Compound  Symmetry  System  Functional  Remark  Result  lab value
AsBiTe4Tl2  P2/m  -  HSE06 hybrid DFT  -  calculated band-gap energy 0.3 eV  -
GaIn5P6  C2/m  -  r2SCAN meta-GGA  -  mean atomic volume 21 Å³/atom  -
Cd4TeSe3  Pmm2  -  r2SCAN+rVV10  -  shear modulus 14 GPa; Young's modulus 39 GPa  -
ScAu6Zn6  Immm  -  r2SCAN meta-GGA  -  calculated band-gap energy 0.0 eV  -
Ge27Si42Te31 glass (at.%)  -  -  r2SCAN+rVV10  a learned potential made the glass  ρ 4.39 g/cm³  -
spinel CdIn2O4  Fd-3m  -  a thermal average over PBEsol's bands (fitted to HSE06's)  -  m*_cond (electrons, HSE06 bands) 0.233 m₀  -
Y2PdAu3Ge4  P-4m2  -  r2SCAN meta-GGA  -  average atomic basin volume of yttrium from Bader analysis 16.4 Å³; average atomic basin volume of palladium from Bader analysis 18.9 Å³; average atomic basin volume of gold from Bader analysis 24.2 Å³; average atomic basin volume of germanium from Bader analysis 17.8 Å³  -
chalcopyrite N2SnZn  I-42d  P = 2.5 GPa  BLYP+U  -  mean atomic volume 14 Å³/atom  -
Br4KV  P-1  -  r2SCAN+U+rVV10  -  energy above the hull (EAH) 51 meV atom⁻¹; mass density 3.79 g/cm³  -
O7Y2Zr2 (111) surface  P1  -  r2SCAN meta-GGA  may be polar  specific surface energy 1.2 J m⁻²  -
Fe2Si2Yb  I4/mmm  -  r2SCAN meta-GGA  -  volume-normalised absorption cross-section of a small spherical particle in water over 400–700 nm 19 μm²/μm³; volume-normalised absorption cross-section of a small spherical particle in water over 700–1350 nm 6.4 μm²/μm³  -
As2KRbZn2  P-3m1  -  r2SCAN+rVV10  -  electron effective mass for density of states calculations 0.11 m₀; effective density of states in the conduction band at 300 K 9.4e+17 cm⁻³; splitting between the lowest and second-lowest conduction bands 0.52 eV; effective hole mass 0.40 m₀; hole density-of-states effective mass 1.1 m₀; effective density of states in the valence band at 300 K 3e+19 cm⁻³  -
NaPb2S3  Immm  -  r2SCAN meta-GGA  -  bulk modulus B 49 GPa  -
Cd7S2Se6Sn  Cm  neutral missing Cd atom (VCd) (site 6 of 7), 32-atom cell, chemical potentials of the pure elements  vdW-DF-cx  doubtful: it includes the strain energy of another functional's geometry  defect formation energy 1.8 eV  -
Cu2S4SnTl2  Ibam  -  r2SCAN shifted to the HSE06 gap  -  static refractive index n(0) 2.87; electronic dielectric constant 8.24; index of refraction n for 589 nm light 3.52; double refraction at long wavelengths 0.075; birefringence at 589 nm 0.491; photon energy at which the direct absorption coefficient reaches 1 μm⁻¹ 1.68 eV  -
Sr2GaSnP  P21/m  -  r2SCAN+rVV10  -  ΔEf -0.9 eV/atom  -
Ca2GaO6Pt  R-3  P = 8 GPa  HSE06 hybrid DFT  -  minimum optical phonon frequency ω_min at the Γ point (imaginary modes negative) 69.57 1/cm  -
O6SbScV  C2/c  -  r2SCAN+U  -  electron band mass 3.50 m₀  -
LaNiSn2  Cmcm  -  r2SCAN meta-GGA  metallic, and in good metals electrons carry most of the heat  Wiedemann–Franz estimate of κe at T = 300 K 28 W/(m K); K/G 2.12; longitudinal acoustic velocity 4.19 km s⁻¹; shear sound velocity 2.26 km s⁻¹; mean sound velocity vm 2.52 km s⁻¹; TD 261 K; minimum phonon thermal conductivity 0.59 W/(m K)  Debye temperature = 258 K (calorimetric, low-temperature heat capacity)
CoRh2  P6_3/mmc  -  r2SCAN meta-GGA  -  bulk modulus B 249 GPa  -
K2NaDyF6  I4/m  -  r2SCAN meta-GGA  -  effective mass of conduction electrons within the a–b plane 0.55 m₀; effective mass of electrons along the crystallographic c axis 0.59 m₀  -
C6H10N18O2  P-1  -  r2SCAN+rVV10  -  ΔEf 0.1 eV/atom  -
As2Ba2Sc  Ibam  -  r2SCAN+rVV10  -  mean atomic volume 32 Å³/atom  -
Cu2GeO3  Cc  positive charge carriers (holes)  r2SCAN+SOC  The undoped crystal's own electrons and holes change the coefficient by 10 μV/K or more up to 10¹⁸ per cm³ at 300 K, up to 10²⁰ at 600 K and up to 10²¹ at 900 K, and the second set's often at heavier doping and lower temperature too. Those values, of which some even have their sign reversed, hang on the gap, and on giving electrons and holes the same relaxation time. r2SCAN usually makes a gap too narrow. HSE06 gives these bands a gap of 1.53 eV  thermopower S with 1e+18 carriers/cm³ at 600 K -239 μV/K; thermopower S with 1e+19 carriers/cm³ at 600 K -176 μV/K; thermopower S with 1e+20 carriers/cm³ at 600 K 298 μV/K; thermopower S with 1e+21 carriers/cm³ at 600 K 193 μV/K  -